When TiRu₂Al [P4/mmm] is calculated with DFT-PBE, the formation enthalpy is -0.7 eV atom⁻¹.
When double perovskite Ba₂CaWO₆ [Fm3̄m] is calculated with hybrid DFT (HSE06), the calculated E_gap is 4.3 eV. In the lab, Ba2CaWO6 (I4/m) shows an optical gap of 3.6 eV (at room temperature, from the onset of optical absorption).
We ran r2SCAN+rVV10 on LiYZnPo3 [Cmc21] and found that its magnetic moment is 0.0 Bohr magnetons per atom.
We ran revPBE+D3(BJ) on a P-on-S substitution in Cd₂SSe [P3m1] (substitution level 1/9) and found that its calculated largest energy gap near the Fermi level is 0.779 eV and its calculated energy of the lowest unoccupied state relative to the highest occupied state is 0.000 eV.
We ran DFT (r2SCAN) on SrCu [P6₃/mmc] and found that its solar-weighted absorptance of a planar surface is 34 %, its plasmonic figure of merit −ε′/ε″ at 633 nm is 1.45, its R at 633 nm is 70 % and its ΔR between polarizations at 633 nm is 22 points.
We ran DFT-PBEsol on In2BP2As [I-4m2] and found that its formation enthalpy is 0.1 eV atom⁻¹.
When TlAg(NO2)2 [P1] is calculated with DFT (r2SCAN), the ρ_calc is 4.93 g/cm3 and the crystal binding energy relative to isolated atoms is 3.51 eV atom⁻¹.
When BaZnSbF [P4/nmm] is calculated with r2SCAN+rVV10, the magnetic moment is 0.0 Bohr magnetons per atom.